Calculated properties

We ran r2SCAN on Cr2NiRh2 (C2/m) and found that its number of 3d electrons per chromium atom in filled states is 4.9, its occupied Cr 3d band center relative to the Fermi level is -2.20 eV, its number of 3d electrons per nickel atom in filled states is 8.8, its occupied Ni 3d band center relative to the Fermi level is -1.90 eV, its number of 4d electrons per rhodium atom in filled states is 8.3 and its occupied Rh 4d band center relative to the Fermi level is -3.11 eV.

We ran r2SCAN on Sc12MgNi6 (Im-3) and found that its enthalpy of formation is -0.27 eV per atom.

We ran r2SCAN on Cu2Sn (Fd-3m) and found that its Drude plasma frequency is 7.32 eV, its Fermi-surface rms average of vF is 10.2 ×10⁵ m/s and its ρ0 × λ is 9.99 ×10⁻¹⁶ Ω m².

When NiGaTe2 (P3m1) is calculated with r2SCAN+rVV10, the ρ is 6.39 g/cm³, the energy above the convex hull of competing phases is 32 meV per atom, the E_coh is 3.54 eV per atom and the DOS at the Fermi level is 0.27 per eV per atom.

We ran r2SCAN+rVV10 with HSE06 band edges on an Ir (100) [Fm-3m] contact on LiF (100) [Fm-3m] (remark: this method failed a lab check: a barrier's change between two metals on one substrate) and found that its n-type barrier height is 6.54 eV and its p-type barrier height is 5.31 eV.

We ran r2SCAN+rVV10 on triclinic Ge2S5 (P-1) and found that its Ge phonon band center is 206 cm^-1 and its S phonon band center is 252 cm^-1.

When a vacancy on the O sublattice in tetragonal ordered Mg0.75Zn0.25O (P4/mmm) (1d site at (0.5, 0.5, 0.5)) is calculated with r2SCAN with HSE06 band edges, the ZPL position for electron capture by a center of charge +2 is 2.37 eV, the structural relaxation energy after a defect of charge +2 captures an electron is 1.00 eV, the mean phonon energy Eph for capture of an electron by the +2 charge state is 57 meV, the Huang–Rhys factor S (lower bound, electron capture, q = +2) is 17.5, the classical nonradiative multiphonon (NMP) barrier for electron capture in charge state +2 is 0.47 eV and the emission maximum assuming radiative electron capture by a center of charge +2 is 1.37 eV.

We ran r2SCAN+U+rVV10 on the (01-1) face of triclinic copper metavanadate and found that its surface ionisation energy is 8.35 eV.

When α-lead dioxide (calculated at 600 K) is calculated with r2SCAN, the 100 × F_cubic/F_harmonic at classical thermal displacements is 24, the 4ph percentage of the scattering rate of heat-carrying modes is 10 and the percentage of lattice thermal conductivity from wave-like tunnelling is 10.

We ran r2SCAN+rVV10 on orthorhombic neodymium tritelluride (Cmcm) and found that its unscreened Drude plasma frequency ħω_p is 5.83 eV, its smallest principal Drude plasma energy ħω_p is 0.63 eV, its lowest volume plasmon energy Ep is 16.18 eV, its −ε1/ε2 at 633 nm is 0.82 and its solar-weighted absorptance of an optically thick sample is 43 %.

We ran HSE06+SOC on cubic Y4C3 (I-43d) and found that its S_undoped(600 K) with DOS scattering is 321 μV/K and its S_undoped(900 K) with DOS scattering is 293 μV/K.

We ran r2SCAN on tetragonal Pt3IrRh12 (P4/mmm) and found that its cell volume per atom is 14.0 Å³/atom.

When holes in C11H9CuIN3O (P-1) is calculated with r2SCAN+SOC (remark: The undoped crystal's own electrons and holes change the coefficient by 10 μV/K or more up to 10¹⁹ per cm³ at 900 K, and the second set's often at heavier doping and lower temperature too. Those values, of which some even have their sign reversed, hang on the gap, and on giving electrons and holes the same relaxation time. r2SCAN usually makes a gap too narrow. HSE06 gives these bands a gap of 2.62 eV; The holes are so heavy that they may hop rather than move in bands, which the calculation assumes), the thermopower S with 1e+18 carriers/cm³ at 900 K is -798 μV/K and the thermopower S with 1e+20 carriers/cm³ at 900 K is 352 μV/K.

We ran r2SCAN on monoclinic AgMg3C4O12 (C2) and found that its B/G ratio is 1.96, its longitudinal speed of sound is 7.11 km s⁻¹, its transverse wave speed cT is 3.92 km s⁻¹, its average sound velocity is 4.37 km s⁻¹, its Debye temperature is 601 K and its theoretical minimum κL is 1.8 W/(m K).

We ran r2SCAN+rVV10 on monoclinic OsTl2Br4Cl2 (C2/m) and found that its number of 6s electrons per thallium atom in filled states is 2.0, its normalized first moment of the occupied Tl 6s projected density of states about the VBM is -4.20 eV, its number of 6p electrons per thallium atom in filled states is 0.8, its number of 5d electrons per osmium atom in filled states is 6.2, its normalized first moment of the occupied Os 5d projected density of states about the VBM is -3.33 eV and its number of 4p electrons per bromine atom in filled states is 5.3.

When monoclinic PbP (C2/m) is calculated with rVV10, the lowest q = 0 optical phonon frequency ν_opt (minus sign if imaginary) is -39.24 cm^-1.

We ran OFR2 on 1T-PtSe2 (P-3m1) (+3.6% shear strain between [1-100] and [11-20]) and found that its N(E) within ~0.2 eV of EF is 0.187 states/eV per atom and its mean carrier speed at the Fermi energy is 3.510 10⁵ m/s.

We ran r2SCAN on tetragonal ordered Mg0.6Zn0.4 (P42/mnm) and found that its shear modulus is 27.4 GPa, its Young's modulus is 70.3 GPa, its lateral contraction ratio ν is 0.28, its ρ is 3.62 g/cm³, its bulk modulus −V(∂P/∂V) is 54.2 GPa and its A^U is 0.84.

When orthorhombic In2MnCl4 (Pbam) is calculated with r2SCAN+U+rVV10, the theoretical band gap is 1.53 eV.

We ran SCAN+rVV10 on TiAu2 (P6/mmm) and found that its N(E) within ~0.4 eV of EF is 0.606 states/eV per atom.

We ran vdW-DF-cx on WOF4 (P-1) and found that its theoretical band gap is 4.49 eV.

When 1T-ZrSe2 (P-3m1) (on the r2SCAN+rVV10 structure) is calculated with G0W0 from HSE06, the theoretical minimum vertical gap between the valence and conduction bands is 2.23 eV. When ZrSe2 (P-3m1) is measured, the smallest direct gap is 1.61 eV.

When tetragonal Hg2AgF6 (P42/mnm) is calculated with r2SCAN, the minimum Ag–F interatomic distance is 2.05 Å and the minimum Hg–F interatomic distance is 2.13 Å.

When tetragonal ZnCs2F4 (I4/mmm) is calculated with SCAN+rVV10, the cell volume per atom is 18.3 Å³/atom.